Simulation summary

orthorhombic AcNiSn$_2$ (space group Cmcm) by DFT (r2SCAN) => Ac 6d contribution to N(E$_F$) in states per eV per Ac atom 0.49, Ac 5f contribution to N(E$_F$) in states per eV per Ac atom 0.090, Ni 3d contribution to N(E$_F$) in states per eV per Ni atom 0.57, Sn 5s contribution to N(E$_F$) in states per eV per Sn atom 0.037, Sn 5p contribution to N(E$_F$) in states per eV per Sn atom 0.25
monoclinic MgNb$_2$O$_6$ (space group P2$_1$/c) by DFT (r2SCAN) => average Bader charge of Mg 1.76 e, average Bader charge of Nb 2.87 e, average Bader charge of O -1.25 e
P21/c BaO2H2(001) on Fm-3m Xe(111) by r2SCAN+rVV10 with HSE06 band edges => valence band offset (BaO$_2$H$_2$ relative to Xe) 2.25 eV, conduction band offset (BaO$_2$H$_2$ relative to Xe) 1.76 eV
tetragonal PdTa$_2$O$_6$ (space group P4$_2$/mnm) by DFT (LDA) (remark: doubtful: a missing or small moment may come from starting with too little spin, or none) => average DOS within approximately ±0.4 eV of the Fermi level 0.476 states/eV per atom
cubic ScHfPtPd (space group F$\bar{4}$3m) by DFT (r2SCAN) => lattice parameter a 6.599 Å
orthorhombic Ca$_2$VO$_4$Cl (space group Pbcm), lanthanum atom occupying a calcium lattice site (La$_\text{Ca}$), crystallographic site 4d, (x, y, z) = (0.36, 0.53, 0.25) by r2SCAN with HSE06 band edges (remark: further charges may be stable) => unpaired electron count at charge +1 0.00, unpaired electron count at charge 0 1
rhombohedral K2O12Te3U (space group R-3m) by DFT (r2SCAN) => DOS(E$_F$) 0.091 per eV per atom
orthorhombic B$_4$P$_2$AsSb (space group Pmm2) by PET-MAD-S 1.6 (machine-learned potential) => Debye characteristic temperature from elastic data 709.6 K
orthorhombic Ta$_6$NbW (space group Cmmm) by DFT (r2SCAN) => interband contribution to ε$_2$ at 0.5 eV 38, interband contribution to ε$_2$ at 0.75 eV 13, interband contribution to ε$_2$ at 1 eV 7.9, interband contribution to ε$_2$ at 1.25 eV 7.1, interband contribution to ε$_2$ at 1.5 eV 7.8, interband contribution to ε$_2$ at 2 eV 9.8
monoclinic Tl$_2$MgF$_8$ (space group C2/m) by r2SCAN shifted to the HSE06 gap => refractive index n (λ → ∞) 1.61, ε$_∞$ 2.59, refractive index at 589 nm 1.63, zero-frequency electronic birefringence Δn(0) 0.062, birefringence (λ = 589 nm) 0.064, ν$_d$ 38
cubic MgTi$_3$N (space group Pm$\bar{3}$m) by DFT (r2SCAN) => calculated density 4.14 g cm⁻³, formation energy ΔE$_{cp}$ relative to the most competing phases 97 meV/atom, cohesive energy (E$_{coh}$) 4.89 eV per atom, D(E$_F$) 0.59 per eV per atom
SrCaMnGaO5 (space group C2), at 600 K by r2SCAN+U => 50% thermal conductivity accumulation frequency at 100 nm grain size 66 cm^-1, 90% thermal conductivity accumulation frequency at 100 nm grain size 360 cm^-1
tetragonal Ag$_2$CdSiO$_4$ (space group I$\bar{4}$), hole-type charge carriers by HSE06+SOC => Seebeck coefficient at 900 K and a carrier concentration of 1e+18 cm⁻³ 664 μV K⁻¹, Seebeck coefficient at 900 K and a carrier concentration of 1e+19 cm⁻³ 471 μV K⁻¹, Seebeck coefficient at 900 K and a carrier concentration of 1e+20 cm⁻³ 277 μV K⁻¹, Seebeck coefficient at 900 K and a carrier concentration of 1e+21 cm⁻³ 113 μV K⁻¹
Ni2Si (space group Pnma), at 300 K by DFT (r2SCAN) => phonon frequency below which 50% of the heat is carried 83 cm^-1, phonon frequency below which 90% of the heat is carried 193 cm^-1
chalcopyrite CuGaSe$_2$ by AM05 => lattice parameter a 5.585 Å, lattice constant c 11.099 Å [lab value: a = 5.612 Å]
monoclinic TlNdVN$_3$ (space group P2$_1$/c), spin polarization neglected by DFT (r2SCAN) (remark: 4f levels left out) => computed electronic band gap 0.33 eV
orthorhombic In$_2$STe$_2$ (space group Imm2), (100)-oriented surface, d$_{slab}$ = 4.4 Å by PET-OMAD-S (machine-learned potential) => surface energy γ 0.29 J m⁻²
cubic Cu$_3$VSe$_4$ (space group P$\bar{4}$3m), native copper interstitial (Cu$_\text{i}$) by r2SCAN with HSE06 band edges => E(0/+) - E$_{VBM}$ 1.09 eV, E$_{CBM}$ - E(0/+) 0.64 eV, E(-/0) - E$_{VBM}$ 1.36 eV, E$_{CBM}$ - E(-/0) 0.37 eV
β-SnTe, (11$\bar{2}$0)-oriented surface, d$_{slab}$ = 8.9 Å by DFT (r2SCAN) => computed E$_g$^dir 0.603 eV [lab value: bulk SnTe (Fm-3m): band gap 0.3 eV (0 K)]
W(100) [Im$\bar{3}$m]/cubic VN(100) stack by r2SCAN+rVV10 => ideal work of separation 3.71 J m⁻², shortest distance across the interface 2.08 Å
monoclinic Ca$_2$B$_6$O$_{11}$ (space group P2$_1$/c), vanadium atom occupying a calcium lattice site, Wyckoff 4e, x = 0.42, y = 0.16, z = 0.64 by r2SCAN with HSE06 band edges => unpaired electron count at charge +3 0.00, unpaired electron count at charge +2 1, unpaired electron count at charge +1 2, unpaired electron count at charge 0 3, unpaired electron count at charge -2 3, unpaired electron count at charge -3 4
L10 FePd, (101)-oriented surface by DFT (r2SCAN) => surface energy γ 1.79 J m⁻²
tetragonal Fr$_2$HgF$_5$ (space group P4/mmm) by DFT (r2SCAN) => enthalpy of formation -2.16 eV per atom
ramsdellite TiO2 (space group Pnma), Ca substituting for Ti, 25% Ca by DD-PBE0 => computed occupied-unoccupied gap 1.917 eV, total magnetization of the cell 2 Bohr magnetons, maximum atom-resolved spin moment 1.036 Bohr magnetons